When AlNiRuTi (space group P4mm) is calculated with PET-OMAD-S (machine-learned potential), the absolute entropy at 298.15 K is 105.36 J/(mol K).
We ran DFT-r2SCAN on InIrMg (space group Fddd) and found that its convex hull distance ΔE_hull is 57 meV/atom, its E_coh is 4.10 eV/atom, its Fermi-level density of states is 0.37 per eV per atom, its γ_bare is 2.64 mJ/(mol K²), its D_calc is 9.45 g/cm³ and its formation energy per atom including spin-orbit coupling is -0.346 eV/atom.
When BaCoPuSe3 (space group Cmcm) is calculated with r²SCAN+rVV10, the convex hull distance ΔE_hull is 35 meV/atom, the E_coh is 4.80 eV/atom, the Fermi-level density of states is 0.04 per eV per atom, the γ_bare is 0.54 mJ/(mol K²), the D_calc is 7.12 g/cm³ and the formation energy per atom including spin-orbit coupling is -1.608 eV/atom.
When amorphous Zr48Si26Hf17La9 oxide is calculated with r²SCAN+rVV10 (remark: a learned potential made the glass), the vibrational entropy at 300 K is 2.20 k_B per atom and the zero-point vibrational energy is 76.2 meV/atom.
When Li3Tl2 (space group R-3m) is calculated with DFT-r2SCAN, the convex hull distance ΔE_hull is 0.0 meV/atom, the E_coh is 2.05 eV/atom, the Fermi-level density of states is 0.22 per eV per atom, the γ_bare is 2.65 mJ/(mol K²), the D_calc is 7.26 g/cm³ and the formation energy per atom including spin-orbit coupling is -0.306 eV/atom.
When ZnAgMgY (space group F-43m) is calculated with DFT-r2SCAN, the convex hull distance ΔE_hull is 2 meV/atom, the E_coh is 2.87 eV/atom, the Fermi-level density of states is 0.45 per eV per atom, the γ_bare is 4.24 mJ/(mol K²) and the D_calc is 5.84 g/cm³.
As measured, FeF3 (D0_12, R-3c) has a heat capacity of 91 J/(mol K) (298 K). We ran r²SCAN+U on hexagonal tungsten bronze iron(III) fluoride (FeF3) and found that its CV,m at 50 K is 14.4 J/(mol K), its CV,m at 100 K is 38.8 J/(mol K), its CV,m at 200 K is 69.2 J/(mol K), its CV,m at 298 K is 82.8 J/(mol K), its CV,m at 600 K is 94.8 J/(mol K) and its CV,m at 1000 K is 98.0 J/(mol K).
When Sn2AuMn (space group P-3m1) is calculated with DFT-r2SCAN, the convex hull distance ΔE_hull is 84 meV/atom, the E_coh is 3.40 eV/atom, the Fermi-level density of states is 0.36 per eV per atom, the γ_bare is 3.36 mJ/(mol K²), the D_calc is 9.26 g/cm³ and the formation energy per atom including spin-orbit coupling is -0.121 eV/atom.
When GaV3C2 (space group P6_3/mmc) is calculated with a learned potential, harmonic, on a structure that the potential relaxed and DFT didn't, the MLIP ratio of the top to the bottom of the first phonon gap (1 if gapless) is 1.67, the MLIP zero-point energy E_ZPE is 70.9 meV/atom and the MLIP vibrational entropy S_vib at 298 K is 105.6 J/(mol K).
We ran a learned potential, harmonic, at constant volume, without any electrons' part, on a structure that the potential relaxed and DFT didn't on TiTe5 (space group Cmcm) and found that its MLIP harmonic CV(298 K) is 144.0 J/(mol K).
When Mg2In9Ga (space group P4/mmm) is calculated with DFT-r2SCAN, the E_coh is 2.35 eV/atom, the Fermi-level density of states is 0.40 per eV per atom, the γ_bare is 11.3 mJ/(mol K²) and the D_calc is 6.56 g/cm³.
When MgLa2FeSe5S (space group P1) is calculated with PBEsol+DMFT, the electronic specific heat coefficient is 50.96 mJ/(mol K²).
When RuCu8 (space group I4/mmm) is calculated with PBEsol+DMFT, the electronic specific heat coefficient is 17.361 mJ/(mol K²).
When ScTaMn3Co (space group P213) is calculated with r²SCAN, quasi-harmonic to first order, at constant pressure, with the electrons' part, if any, the r2SCAN isobaric heat capacity at 300 K is 142.8 J/(mol K).
When Ir4Fe (space group C2/m) (-2% biaxial strain parallel to (001)) is calculated with PBEsol+DMFT, the electronic specific heat coefficient is 20.810 mJ/(mol K²).
We ran DFT-r2SCAN on HfB2O5 (space group P21/c) and found that its CV,m at 50 K is 8.8 J/(mol K), its CV,m at 100 K is 30.4 J/(mol K), its CV,m at 200 K is 73.6 J/(mol K), its CV,m at 298 K is 108.8 J/(mol K), its CV,m at 600 K is 164.0 J/(mol K) and its CV,m at 1000 K is 184.8 J/(mol K).
We ran r²SCAN+rVV10 on C6H4MoN6O8Zn2 (space group I-42m) and found that its CV,m at 50 K is 94 J/(mol K), its CV,m at 100 K is 176 J/(mol K), its CV,m at 200 K is 273 J/(mol K), its CV,m at 298 K is 348 J/(mol K), its CV,m at 600 K is 500 J/(mol K) and its CV,m at 1000 K is 583 J/(mol K).
We ran a learned potential, harmonic, at constant volume, without any electrons' part, on a structure that the potential relaxed and DFT didn't on Pb5GaY2 (space group P4/mmm) (element: Y) and found that its MLIP harmonic CV(298 K) is 196.8 J/(mol K).
We ran PBEsol+DMFT on Ga2V2Y (space group I4/mmm) (pressurized to 5 GPa) and found that its electronic specific heat coefficient is 16.075 mJ/(mol K²).
In experiments on NiTe2 (P-3m1), the Sommerfeld coefficient is 5.7 mJ/(mol K²) (at low temperatures, from the heat capacity, on a single crystal). We ran PBEsol+DMFT on 1T-nickel ditelluride (NiTe2) and found that its electronic specific heat coefficient is 4.398 mJ/(mol K²).
We ran r²SCAN+rVV10 on Hf2PuNa2Se6 (space group C2/m) and found that its convex hull distance ΔE_hull is 37 meV/atom, its E_coh is 4.82 eV/atom, its Fermi-level density of states is 0.35 per eV per atom, its γ_bare is 9.0 mJ/(mol K²), its D_calc is 6.68 g/cm³ and its formation energy per atom including spin-orbit coupling is -1.573 eV/atom.
When ZnPt2Sr (space group R-3m) is calculated with DFT-r2SCAN, the convex hull distance ΔE_hull is 0.0 meV/atom, the E_coh is 4.52 eV/atom, the Fermi-level density of states is 0.33 per eV per atom, the γ_bare is 3.08 mJ/(mol K²), the D_calc is 11.88 g/cm³ and the formation energy per atom including spin-orbit coupling is -0.828 eV/atom.
When Zn-doped Cu6Sn5 (Zn on 4/12 Cu sites) is calculated with DFT-r2SCAN, the relative formation volume ΔVf/V_elements is -3.02 %, the formation enthalpy ΔHf is -0.00698 eV/atom and the E_hull (compound itself excluded from the hull) is 0.056 eV/atom.
When OsCrNb4B4 (space group P4/m) is calculated with PBEsol+DMFT, the electronic specific heat coefficient is 13.21 mJ/(mol K²).